DFT results

At the a hybrid's calculation of manganese's light (HSE06 ΔSCF on r2SCAN+U's structure, scaled to measurement) level, Mg2Sn3O8 (P63mc) shows an emission energy Eem of Mn²⁺ of 2.18 eV.
According to r2SCAN with HSE06 band edges, a native Bi interstitial (Bi_i) in mullite-type Bi2Al4O9 (remark: further charges may be stable) has a ZPL energy for hole capture by the +2 charge state of 2.36 eV, a Franck–Condon shift for hole capture at charge +2 of 0.70 eV, a mean phonon energy of the q → q + 1 hole-capture transition with q = +2 of 53 meV, a lower bound on the Huang–Rhys factor S for hole capture in charge state +2 of 13.2 and a luminescence peak if a centre of charge +2 captures a hole radiatively of 1.66 eV.
According to r2SCAN, AmCmV2O8 (I-4m2) has a number of electrons in occupied 6d states per Am atom of 1.1, an occupied Am 6d band centre relative to the VBM of -4.58 eV, a number of electrons in occupied 5f states per Am atom of 6.1, an occupied Am 5f band centre relative to the VBM of -0.54 eV, a Cm 6d PDOS per atom integrated over occupied states of 1.1 and a center of gravity of occupied Cm 6d states relative to the valence band edge Ev of -4.52 eV.
At the r2SCAN level, the 197Au Mössbauer spectrum of YPdAuIn (F-43m) shows a ΔEQ(Au) of 0.00 mm/s.
According to r2SCAN, V12PdSn3 (Pmmm) has an average partial charge on vanadium by Bader partitioning of 0.46 e, an average partial charge on palladium by Bader partitioning of -1.77 e and an average partial charge on tin by Bader partitioning of -1.25 e.
According to r2SCAN+D3(BJ), ordered Hf0.5Ti0.5SSe (P-3m1) has a density of electronic states g(E) within roughly 0.2 eV on either side of the Fermi level of 0.204 states/eV per atom.
According to r2SCAN, Ti3NbPt12 (P4/mmm) has an average volume per atom of 15 Å³ per atom.
At the r2SCAN + spin-orbit coupling level, electrons in Tl3TaSe4 (I-43m) shows a highest power factor normalised by the relaxation time at room temperature with a Seebeck coefficient of magnitude no less than 100 microvolts per K of 5.4 ×10¹⁰ W/(m K² s).
At the HSE06 level, Ba5Nb4O15 (P-3m1) shows a magnetic moment of 0.0 μ_B/atom.
At the HSE06 level, AcRhTeO6 (P312) shows a calculated direct gap Eg^dir of 4.08 eV, a calculated fundamental gap including spin–orbit effects of 3.73 eV and a calculated SOC-corrected minimum direct gap of 3.97 eV.
According to PBEsol+D3(BJ), magnesium dibromide (I-42d) has a calculated VBM–CBM gap of 4.1 eV. Experiment gives MgBr2 (P-3m1) a band gap of 8.2 eV.
According to SevenNet-l3i5 (machine-learned potential), Sr2CaGaN3 (P4/mmm) (remark: without LO-TO splitting) has a highest Γ-point phonon frequency of 834 cm^-1.
At the r2SCAN level, Ti2Pd3 (Cmcm) shows an RMS Fermi speed of 0.29 ×10⁶ m/s, a logarithmic moment ωln of the Eliashberg function of 12 meV, a λ-weighted rms phonon frequency √⟨ω²⟩ of 16 meV, a λ⟨ω²⟩ of 110 meV², a phonon energy ħω where cumulative λ(ω) reaches λ/2 of 11 meV and a ħω_max of 36 meV.
At the r2SCAN level, Li6Eu2P5 (I4/mmm) shows a density of states at the Fermi level of 0.28 per eV per atom.
At the r2SCAN level, Y4IrPd2 (R-3m) shows a Pd-site Vzz of -4.06 ×10²¹ V/m², an electric field gradient asymmetry η at the palladium nucleus of 0.00, a magnitude of CQ(Pd) of 64.8 MHz and a highest nuclear quadrupole resonance frequency of palladium of 19.4 MHz.
According to r2SCAN with HSE06 band edges, interstitial H in BeAl2SiN4 (I-42m) (in the growth that favours it most) has a formation energy (charge +1, Fermi level at VBM) of -1.03 eV and a formation energy (charge -1, Fermi level at VBM) of 6.38 eV.
At the r2SCAN level, Pt3SnBi2 (Cmcm) shows a Sn-site Vzz of 5.61 ×10²¹ V/m², an electric field gradient asymmetry η at the tin nucleus of 0.03, a Bi-site Vzz of -2.66 ×10²¹ V/m², a magnitude of CQ(Bi) of 27.2 MHz and a highest nuclear quadrupole resonance frequency of bismuth of 4.30 MHz.
At the r2SCAN+rVV10 level, ZnInGaTe2Se2 (P1) shows an average Bader volume of Zn of 15.9 Å3, an average Bader volume of In of 22.4 Å3, an average Bader volume of Ga of 16.4 Å3, an average Bader volume of Te of 39.8 Å3 and an average Bader volume of Se of 33.4 Å3.
According to r2SCAN, Ca3La3Au4 (Amm2) has a Re εr at 633 nm wavelength of -9.5 and an ε″(633 nm) of 12.
According to r2SCAN+rVV10, CsK2BiCl6 (C2/c) has a number of electrons in occupied 6p states per Bi atom of 1.8, a number of electrons in occupied 3p states per Cl atom of 5.6 and an occupied Cl 3p band centre relative to the VBM of -1.60 eV.
At the r2SCAN level, SrLaReN4 (P21/m) shows a magnitude of CQ(La) of 62.7 MHz, a highest nuclear quadrupole resonance frequency of lanthanum of 12.0 MHz, a Re-site Vzz of -15.8 ×10²¹ V/m², an electric field gradient asymmetry η at the rhenium nucleus of 0.04, a magnitude of CQ(Re) of 742 MHz and a highest nuclear quadrupole resonance frequency of rhenium of 223 MHz.
According to r2SCAN, Li4GaF7 (F-43m) has an average volume per atom of 12 Å³ per atom.
According to r2SCAN, an IrSi/BeTe(001) stack has a specific interface energy γi of 1.63 J m-2.
According to r2SCAN+rVV10, a Mo(110)/wurtzite-type ZnO(11−20) stack (remark: this method failed a lab check: a work of adhesion's change between two substrates) has an ideal work of separation of 2.41 J m-2, an adhesion energy Wad (capped at twice the metal's surface energy) of 2.41 J m-2 and a contact angle θ of 107 degrees.
At the r2SCAN level, CaGaO(BO3) (Ccc2) shows a Ca-projected mean phonon frequency of 218 cm^-1, a Ga-projected mean phonon frequency of 255 cm^-1, a B-projected mean phonon frequency of 899 cm^-1 and an O-projected mean phonon frequency of 489 cm^-1.
According to r2SCAN, Eu3Au2 (R-3) has a nearest-neighbour Eu–Au distance of 3.07 angstrom.
At the r2SCAN level, LaAsS3 (Pna21) (remark: signs depend on the cell's orientation) shows a piezoelectric charge coefficient d15 of -14.0 pC/N, a piezoelectric charge coefficient d24 of -26.9 pC/N, a piezoelectric charge coefficient d31 of 6.4 pC/N, a piezoelectric charge coefficient d32 of -5.8 pC/N and a piezoelectric charge coefficient d33 of -3.2 pC/N.
At the r2SCAN+rVV10 level, Ca2ZnBiSb (Cmc21) shows a polar double-well depth (upper bound) of 42.9 meV/atom and an E_nonpolar − E_polar of 42.9 meV/atom.
At the r2SCAN level, TiPtIn2 (Cmcm) shows a magnitude of CQ(In) of 189 MHz and a highest nuclear quadrupole resonance frequency of indium of 30.0 MHz.
According to r2SCAN+rVV10 with HSE06 band edges, AlP(110) grown on ZnSe(110) has a VBO (AlP relative to ZnSe) of -0.19 eV.
According to r2SCAN, FeNi2Te4 (C2/m) (pressure: 7.5 GPa) has an average volume per atom of 19 Å³ per atom.
According to r2SCAN, CsSr2PaO5 (Immm) has an average partial charge on cesium by Bader partitioning of 0.81 e, an average partial charge on strontium by Bader partitioning of 1.60 e, an average partial charge on protactinium by Bader partitioning of 2.86 e and an average partial charge on oxygen by Bader partitioning of -1.37 e.